First-principles data

We ran r2SCAN+rVV10 on La5As4Se (space group C2/m, monoclinic) and found that its d_NN(La–As) is 3.04 Å and its d_NN(La–Se) is 3.12 Å.
We ran harmonic phonons (r2SCAN+U, with PBEsol+U's Born charges) on CuAlF5 (space group C2/c, monoclinic) and found that its lowest q = 0 optical phonon wavenumber at the r2SCAN+U level (negative for an unstable mode) is 39 cm⁻¹, its ω_max(Γ) (r2SCAN+U, no LO-TO splitting) is 659 cm⁻¹, its min ω_ph(q) over cell-doubling q (r2SCAN+U, < 0 if imaginary) is 58 cm⁻¹, its lowest phonon frequency ω_min in r2SCAN+U (negative if imaginary, otherwise set to 0) is 0 cm⁻¹, its maximum phonon frequency ω_max calculated with r²SCAN+U is 790 cm⁻¹ and its average phonon frequency (r2SCAN+U) is 335 cm⁻¹.
When LaBi5O9 (space group Cm, monoclinic) is calculated with r2SCAN+rVV10, the ρ is 8.89 g/cc, the signed distance to the hull of all other phases (positive above) is 73 meV atom⁻¹ and the cohesive energy is 4.54 eV/atom.
When a F_O-V_Hf pair in ordered Hf0.5Zr0.5O2 (space group Pc, monoclinic) (alloy in an ordered configuration) is calculated with HSE06 (remark: F_O–v_Hf(+1) can rearrange into a lower defect; the host may rearrange around F_O–v_Hf(+1); F_O–v_Hf can rearrange into a lower defect; shallow levels aren't counted), the highest stable q is 1 e.
We ran rev-vdW-DF2 on GaAl3N3P (space group Amm2, orthorhombic) and found that its calculated band gap is 0.00 eV.
We ran r2SCAN+rVV10 on a film of orthorhombic perovskite GdGaO3(001) on cubic Si(100), coincidence cell 3 and found that its interfacial work of separation is 1.95 J m⁻², its shortest interfacial contact distance is 1.67 Å and its interface dipole is -1.53 eV.
We ran HSE06 on Mn3Sb(PO4)4 (space group Cm, monoclinic) and found that its magnitude of the largest Mn magnetic moment within atomic spheres is 4.03 Bohr magnetons.
When Hf2GaC (space group P6_3/mmc, hexagonal) is calculated with SevenNet-0 (machine-learned potential), the volume is 16.7 Å³ per atom.
We ran PBEsol on MoFe4 (space group I4/m, tetragonal) and found that its total magnetic moment per atom is 1.63 Bohr magnetons per atom.
When Fr2LiGdI6 (space group Fm-3m, cubic) is calculated with r2SCAN+rVV10 shifted to the HSE06 gap, the long-wavelength refractive index is 1.92, the electronic contribution to the dielectric constant is 3.67, the index of refraction at 589 nm is 1.97, the Abbe no. is 24, the E_onset (direct absorption, α = 1/μm) is 3.88 eV and the calculated offset of the absorption onset above the band gap is 0.07 eV.
When the (2 1 1) face of Ti3Nb13 (space group Amm2, orthorhombic) is calculated with r2SCAN, the γ_surf is 2.27 J m⁻².
When neutral V_O (next to 3 Bi and 1 Pb) in PbBiO2F (space group P2_1/m, monoclinic) (30-atom host supercell) is calculated with HSE06, the calculated largest spacing between adjacent energy levels near the Fermi level is 1.752 eV and the calculated ε(lowest unoccupied) − ε(highest occupied) is 1.752 eV.
We ran r2SCAN on ScNi5 (space group P6/mmm, hexagonal) and found that its volume is 12.5 Å³ per atom. In experiments on ScNi5 (P6/mmm), the volume is 12.34 Å³/atom (diffraction).
When C6H11Cl13N2Zn6 (space group C2, monoclinic) is calculated with r2SCAN+rVV10, the E_hull is 89 meV atom⁻¹, the cohesive energy is 3.65 eV/atom and the ρ is 2.53 g/cc.
We ran PET-MAD-S 1.6 (machine-learned potential) on NaAgCdGeSe4 (space group I-4, tetragonal) (+0.5% [100] uniaxial strain) (remark: without LO-TO splitting) and found that its ω_max(Γ) is 265 cm⁻¹.
When Cu4SbP10 (space group R3m, rhombohedral) is calculated with r2SCAN, the formation energy per atom is -0.13 eV/atom.
We ran r2SCAN on ScNi4Ir (space group F-43m, cubic) and found that its Ni–Ni nearest-neighbor distance is 2.34 Å, its d_NN(Ni–Ir) is 2.77 Å and its d_NN(Sc–Ni) is 2.77 Å.
We ran r2SCAN on Zr2CuAl8 (space group P4/mmm, tetragonal) and found that its width of the hyperbolic frequency range is 0.00 eV and its mean imaginary part of the interband dielectric function from 800 to 2500 nm is 46.
When HfNiSb (space group F-43m) is calculated with r2SCAN, the imaginary part of the dielectric constant due to interband transitions at 0.5 eV is 10, the imaginary part of the dielectric constant due to interband transitions at 0.75 eV is 5.6, the imaginary part of the dielectric constant due to interband transitions at 1 eV is 5.9, the imaginary part of the dielectric constant due to interband transitions at 1.25 eV is 6.4, the imaginary part of the dielectric constant due to interband transitions at 1.5 eV is 6.0 and the imaginary part of the dielectric constant due to interband transitions at 2 eV is 6.2.
When Fe2AlB2 (space group P4/mbm, tetragonal) is calculated with r2SCAN, the Fe 3d partial density of states at the Fermi level per eV per Fe atom is 0.14, the Al 3p partial density of states at the Fermi level per eV per Al atom is 0.051 and the B 2p partial density of states at the Fermi level per eV per B atom is 0.075.
We ran WC on the (11-20) surface of BaSrSeTe (space group R3m) (7.0 Å film) and found that its surface ionization potential (IP) is 3.73 eV.
When Sr3GdCoO6 (space group R-3c, rhombohedral) is calculated with r2SCAN+U, the formation energy per atom is -2.85 eV/atom.
We ran HSE06 on PtTe5 (space group P2/m) and found that its calculated band gap with SOC is 0.00 eV.
We ran HSE06 on AgInTe2 (space group I-42d) and found that its calculated min. direct gap is 0.99 eV. Experimentally, it has a smallest direct gap of 1.12 eV (300 K, absorption).